Simulation summary

Formula  Space group  Case  experiment  Functional  Result
Ba₂BiNbO₆  I4/m, tetragonal  on the lattice of Ba2TlNbO6  Ba2BiNbO6 (double perovskite, R-3): smallest direct gap 3.24 eV (film, UV-vis transmission and reflection)  DD-r²SCANH  computed smallest direct gap 3.471 eV
hafnium(IV) silicate  I4₁/amd, tetragonal  -1% uniaxial strain along [110]  -  RS-DDH+SOC  computed smallest direct gap 8.615 eV
HfNb2O7  Pa-3  at 4 GPa  -  HSE06  computed smallest direct gap 5.582 eV
AlBAs₂  P-4m2, tetragonal  -  -  HSE12s  computed smallest direct gap 1.265 eV
BaSrS₂O₆  R-3, rhombohedral  -  -  HSE06  computed smallest direct gap 6.226 eV; hole mass (harmonic mean over directions) 3.941 m_e; shear modulus (Hill average) 15.22 GPa; Young's modulus (Hill average) 41.24 GPa; elastic constant C11 78.59 GPa; elastic constant C12 37.34 GPa
BaBi₂Te₄  R-3m, rhombohedral  -  -  HSE12  computed smallest direct gap 1.163 eV
wurtzite cadmium(II) selenide  P6₃mc, hexagonal  -1% biaxial strain in the (0001) plane  unstrained CdSe (P63mc): band gap 1.74 eV (300 K)  optB86b-vdW  computed smallest direct gap 0.465 eV
MgCd3S4  P-4m2  -  -  PBE0  computed smallest direct gap 3.266 eV
ScSnSbTe₄  R3m, rhombohedral  -  -  HSE06  computed smallest direct gap 0.667 eV
Cs₂HgClBr₃  Immm, orthorhombic  -0.5% biaxial strain in the (100) plane  -  HSE06  computed smallest direct gap 3.132 eV
Cs2LiTlCl6  Fm-3m  -  -  LDA  computed smallest direct gap 1.526 eV
InAlPAs  Pmn2₁, orthorhombic  on the lattice of InGaPAs  -  HSE06@PBE  computed smallest direct gap 1.968 eV
InNbO₃  R-3, rhombohedral  ultrathin sheet, 2 layers  -  HSE06  computed smallest direct gap 1.857 eV
Sr₄SnTe₅  I4/mmm, tetragonal  -  -  optB86b-vdW  computed smallest direct gap 0.918 eV
CsRbCaCl₄  -  slab model of the (100) surface, about 8 Å thick, with Cd for the outermost Ca  -  HSE06  computed smallest direct gap 4.775 eV
CsRbNa₂Ti₂O₆  Amm2, orthorhombic  +3.6% uniaxial strain along [100]  -  PBE0-1/3  computed smallest direct gap 6.922 eV
Sc2Se3  P-3m1  -  Sc2Se3 (Fddd): band gap 2.13 eV  r²SCAN+rVV10  computed smallest direct gap 2.169 eV
Pb4Ga4GeS12  P-421c  +2.4% biaxial strain in the (001) plane  unstrained Pb4Ga4GeS12 (P-421c): band gap 2.35 eV (optical spectrum)  DD-PBE0  computed smallest direct gap 3.407 eV
TlCuCdS₂  P2/c, monoclinic  -  -  Hartree-Fock  computed smallest direct gap 8.191 eV
Na₃Hg₂In₃Te₈  P-4, tetragonal  -  -  r²SCAN+SOC  computed smallest direct gap 0.703 eV
ferroelectric LiTaO3  R3c  +2% uniaxial strain along [1-100]  unstrained LiTaO3 (R3c): smallest direct gap 4.9 eV (298 K)  r²SCAN0  computed smallest direct gap 6.346 eV
GaAl₃SbAs₃  R3m, rhombohedral  -2.4% uniaxial strain along [1-100]  -  M08-HX  computed smallest direct gap 3.662 eV
CsSnH  Ama2, orthorhombic  +0.75% shear strain between [010] and [100]  -  DD-r²SCANH  computed smallest direct gap 1.478 eV
Pb2H2Cl4  P21/c  -  -  r²SCAN+rVV10  computed smallest direct gap 1.612 eV